DFT results

| Formula | Symmetry | System | Method | Remark | Result | experimental value |
|---|---|---|---|---|---|---|
| BaPdSnSi2 | I4mm | - | HSE06 | - | elastic constant C33 116.7 GPa; elastic constant C44 46.08 GPa; Poisson's ratio from the Hill-averaged bulk and shear moduli 0.269; longitudinal sound velocity vl (polycrystalline) 4.552 km s⁻¹; isotropic aggregate VS 2.558 km s⁻¹; θD from the mean sound velocity 301.2 K | - |
| KNiF5 | P2_1, monoclinic | - | Boltzmann equation in r2SCAN | - | proportion of κL due to wave-like phonon tunnelling at 300 K (Boltzmann equation, r2SCAN) 19.00 %; κL anisotropy (max/min) at 300 K from the r²SCAN phonon BTE 1.94; r2SCAN BTE phonon thermal conductivity κph in the direction of poorest heat conduction at 300 K 0.72 W/(m·K); average phonon broadening relative to mode frequency at 300 K from the BTE with the r2SCAN functional 3.80 %; orientationally averaged κ_lat at 300 K from r2SCAN 1.04 W/(m·K) | - |
| PrHoSe3 | Cmcm, orthorhombic | - | r2SCAN+rVV10 | - | Pr 5d orbital occupancy per atom 1.8; Ho 5d orbital occupancy per atom 1.8; Se 4p orbital occupancy per atom 4.7; occupied Se 4p band center relative to the valence band maximum -2.32 eV | - |
| Rh2Pd5Au6Hg2Cd12 | Cmmm | - | PBEsol | - | atomic volume 17.5 Å³ per atom | - |
| NaTlOsF6 | P312 | - | r2SCAN | - | F 2p orbital occupancy per atom 5.6; occupied F 2p band center relative to the valence band maximum -5.72 eV | - |
| Si0.4N0.4O0.2 glass | - | germanium-for-silicon substitution (Ge_Si) | HSE06 | this method missed its lab check in oxides; a learned potential made the glass | trap level σ over sites (vertical transition -1 → 0, energies from Ev) 0.50 eV | - |
| cubic BaTe(100) on cubic CaF2(110) | - | - | r2SCAN+rVV10 with HSE06 band edges | - | valence band lineup (BaTe measured from CaF2) 5.27 eV; conduction band lineup (BaTe measured from CaF2) -2.18 eV | - |
| Nb8In | I4/mmm, tetragonal | - | r2SCAN | - | bare Drude plasma energy 4.47 eV; unscreened plasma energy (minimum over polarisation directions) 3.47 eV; position of the lowest plasmon resonance 11.20 eV; plasmonic FOM (−Re ε/Im ε) at 633 nm 0.33; solar energy absorption of an opaque layer 34 %; light transmittance τv of a 10 nm layer 20 % | - |
| MnCoRuSb | F-43m, cubic | - | r2SCAN | - | N(EF) including spin-orbit coupling 0.32 per eV per atom | - |
| YAl2N3 | Cmc2_1, orthorhombic | at T = 300 K | r2SCAN | - | lattice thermal conductivity (κl) along [100] 16 W/(m·K); b-axis lattice thermal conductivity 19 W/(m·K); c-axis lattice thermal conductivity 22 W/(m·K) | - |
| Tm4O4(BO3)Cl | P2_1/c, monoclinic | oxygen-on-chlorine antisite defect (O_Cl), at the defect's most favorable μ limit | r2SCAN with HSE06 band edges | - | defect formation energy at mid-gap 0.54 eV | - |
| TiNb14V | P4/mmm, tetragonal | - | r2SCAN | - | B0 166 GPa | - |
| KHf2S4 | P2/m | - | r2SCAN+rVV10 | - | spectral extent of optical hyperbolicity 1.13 eV; average imaginary part of the interband relative permittivity (800–2500 nm) 0.15 | - |
| Ca2MnAsO6 | P2_1/m, monoclinic | - | r2SCAN+U | - | valence-band separation Ev1 − Ev2 within the VBM spin channel 0.00 eV | - |
| EuRu2Si2 | I4/mmm, tetragonal | Eu-151 Mossbauer data | r2SCAN | - | isomeric shift of Eu referred to EuF3 -6.2 mm/s; Eu quadrupole coupling constant -24.61 mm/s; europium electric field gradient (Vzz) -19.6 ×10²¹ V/m²; Eu-site field-gradient asymmetry parameter 0.00 | - |
| NbRuRhPt | Pmmm | - | r2SCAN | - | reflectance at 450 nm 65 %; reflectance at 550 nm 66 %; reflectance at 633 nm 66 %; reflectance at 650 nm 66 % | - |
| LiAlSiO4 | I-4, tetragonal | - | vdW-DF-cx | - | atomic volume 11.7 Å³ per atom | LiAlSiO4 (Pna21): volume = 11.54 Å³/atom (diffraction) |
| cubic LaMg3(100) grown on orthorhombic Ta3N5(110) | - | - | r2SCAN+rVV10 | - | shortest nearest-neighbour distance across the interface 2.13 Å; interfacial dipole shift -1.07 eV | - |
| Ba3ZrOs2O9 | P6_3/mmc, hexagonal | - | r2SCAN | - | avg. Bader vol. (Ba) 21.8 Å^3; avg. Bader vol. (Zr) 10.0 Å^3; avg. Bader vol. (Os) 11.3 Å^3; avg. Bader vol. (O) 12.4 Å^3 | - |
| Ba3Lu4O9 | R32 | electrons | r2SCAN with spin–orbit coupling | - | maximum PF/τ at 300 K 15 ×10¹⁰ W/(m K² s); maximum PF/τ at 600 K 20 ×10¹⁰ W/(m K² s); maximum PF/τ at 900 K 19 ×10¹⁰ W/(m K² s) | - |
| skippenite (Bi2TeSe2) | R-3m, rhombohedral | - | HSE06 with spin–orbit coupling | - | effective mass of holes mh along the highest-mass direction 1.1 m0; hole density-of-states effective mass 0.66 m0; VB effective density of states at 300 K 1.3e+19 per cm³ | - |
| Ti5Ag | Cmmm, orthorhombic | - | r2SCAN | - | N(EF) 0.70 per eV per atom | - |
| W2NbVTe8 | Imm2 | - | LDA | doubtful: it includes the strain energy of another functional's geometry | ΔHf -0.15 eV per atom | - |
| C6H4N4O3Zn | P2_1/c, monoclinic | - | r2SCAN+rVV10 shifted to the HSE06 gap | - | static index of refraction (electronic only) 1.85; electronic contribution to the dielectric constant 3.41; 589 nm refractive index 1.90; optical anisotropy Δn in the long-wavelength limit 0.414; Δn at 589 nm 0.455; Abbe no. 20 | - |
| Ti2VC2 | C2/m, monoclinic | - | r2SCAN | - | elastic shear modulus 133 GPa; Young's modulus E 327 GPa; Poisson's ratio 0.22; mass density 4.91 g/cm3; bulk modulus under hydrostatic loading 196 GPa; universal anisotropic index 0.21 | - |
| TiSi2 on top of Si(001), with Cl segregation | - | - | r2SCAN with HSE06 band edges | this method failed its lab check | barrier height ΦBn 0.46 eV; barrier height ΦBp 0.66 eV | - |
| Hf4ZrCo5 | P4/mmm | - | r2SCAN | - | μ0M 0.36 T; spin polarization P at the Fermi energy 60 % | - |
| tetragonal AgGaSe2(110) on tetragonal AgAlSe2(110), lattice match 2 | - | - | r2SCAN+rVV10 | not checked against measurements | valence band lineup (AgGaSe2 measured from AgAlSe2) 0.28 eV; conduction band lineup (AgGaSe2 measured from AgAlSe2) -0.68 eV | - |
| ordered W0.5Mo0.5Si0.5Ge1.5 | Cm, monoclinic | under uniaxial strain of -1% in the [100] direction | PBEsol | - | atomic volume 14.4 Å³ per atom | - |
| LaAl0.25Sc0.75O3/YLuO3 on LaAl0.25Sc0.75O3(001) | - | - | a dielectric-dependent hybrid with spin–orbit coupling | this method failed a lab check: barrier for electrons | conduction band lineup (YLuO3 measured from LaAl0.25Sc0.75O3) 0.340 eV | - |
| ordered CdTe0.5S0.5 | P-4m2, tetragonal | - | r2SCAN with spin–orbit coupling | The undoped crystal's own electrons and holes change the coefficient by 10 μV/K or more up to 10¹⁸ per cm³ at 900 K, and the second set's often at heavier doping and lower temperature too. Those values hang on the gap, and on giving electrons and holes the same relaxation time. r2SCAN usually makes a gap too narrow. HSE06 gives these bands a gap of 1.15 eV | intrinsic a-axis thermopower at 600 K -384 μV/K; intrinsic a-axis thermopower at 900 K -259 μV/K; Seebeck tensor component Scc at 600 K without doping -566 μV/K; Seebeck tensor component Scc at 900 K without doping -396 μV/K | - |
| C8H8O14P2Sn4 | P2_1/c, monoclinic | - | r2SCAN+rVV10 | - | energy above the hull (EAH) 174 meV atom⁻¹; atomisation energy per atom 5.03 eV per atom; mass density 3.29 g/cm3; formation energy per atom including spin-orbit coupling -1.106 eV per atom | - |